RbO3I (R3m) by DFT (PBEsol) (remark: without LO-TO splitting) → highest Γ-point phonon frequency 703 cm^-1
BN (F-43m), -1.5% biaxial strain in the (001) plane by SevenNet-0+D3(BJ) (machine-learned potential) (remark: without LO-TO splitting) → highest Γ-point phonon frequency 828 cm^-1; vs measured: unstrained BN (zinc blende (cubic), F-43m): highest zone-centre phonon 1056 cm⁻¹ (Raman scattering)